Pd2AgZn5 in I4/mmm by r2SCAN -> atomic volume 14.4 Å3/atom
Zr3IrN in Cmcm by r2SCAN -> atomic volume 16.9 Å3/atom
Fe$_{2}$Pd$_{8}$Au in Immm, orthorhombic by r2SCAN -> atomic volume 15.2 Å3/atom
ordered Na$_{0.5}$Li$_{0.5}$TlCl$_{4}$ in I$\bar{4}$, tetragonal by r2SCAN+rVV10 -> atomic volume 25.1 Å3/atom
wurtzite boron phosphide, (11$\bar{2}$0) in-plane biaxial strain of +1.5% by GFN1-xTB (tight binding) -> atomic volume 12.3 Å3/atom [measured: unstrained BP (F-43m): volume 11.77 Å³/atom (diffraction)]
PmTb$_{3}$S$_{6}$ in P2$_{1}$/m, monoclinic by r2SCAN -> atomic volume 23.8 Å3/atom
CsAg$_{3}$VS$_{4}$ in P$\bar{4}$3m, cubic by r2SCAN+rVV10 -> atomic volume 27.2 Å3/atom
weberite-type Gd$_{3}$NbO$_{7}$ in C222$_{1}$, orthorhombic, 10 GPa by SevenNet-l3i5 (machine-learned potential) -> atomic volume 13.2 Å3/atom
MgCu2TiTe4 in Fmm2 by r2SCAN -> atomic volume 28.7 Å3/atom
Te8O17F15 in P-1 by HSE06 -> atomic volume 14.6 Å3/atom
CrMnNi$_{2}$ in I4/mmm, tetragonal by r2SCAN -> atomic volume 11.7 Å3/atom
BaGeS$_{3}$ in P2$_{1}$/c, monoclinic by r2SCAN -> atomic volume 27.7 Å3/atom
Ni$_{3}$Zn in Pm$\bar{3}$m, cubic by PBEsol -> atomic volume 10.9 Å3/atom
Na10SrSn12 in I-43m by r2SCAN+rVV10 -> atomic volume 30.5 Å3/atom [measured: volume 30.69 Å³/atom (293 K, diffraction)]
Fr$_{2}$PuI$_{6}$ in Fm$\bar{3}$m, cubic by r2SCAN+U -> atomic volume 49.1 Å3/atom
ordered HfZrMo$_{0.75}$W$_{0.25}$Ir in P$\bar{4}$3m, cubic by HSE06 -> atomic volume 17.6 Å3/atom
C$_{24}$H$_{20}$N$_{2}$O$_{12}$ in P$\bar{1}$, triclinic by r2SCAN+rVV10 -> atomic volume 9.2 Å3/atom
Zn3MnO4 in P-43m by r2SCAN+U -> atomic volume 12.2 Å3/atom
Nb$_{2}$RuAu in I4/mmm, tetragonal by r2SCAN -> atomic volume 16.3 Å3/atom
RbAgNiCl$_{6}$ in P312, trigonal by r2SCAN+U+rVV10 -> atomic volume 28.0 Å3/atom
triuranium octoxide (U$_{3}$O$_{8}$) in Cmcm, orthorhombic by r2SCAN+rVV10 -> atomic volume 15.2 Å3/atom [measured: volume 15.27 Å³/atom (diffraction)]
KBaRhH6 in F-43m by r2SCAN -> atomic volume 14.3 Å3/atom
Ti2N in P-31m by LDA -> atomic volume 11.6 Å3/atom [measured: Ti2N (I41/amd): volume 12.58 Å³/atom (diffraction)]
Ag$_{8}$Sn$_{3}$ in C2/m, monoclinic by SevenNet-0 (machine-learned potential) -> atomic volume 19.8 Å3/atom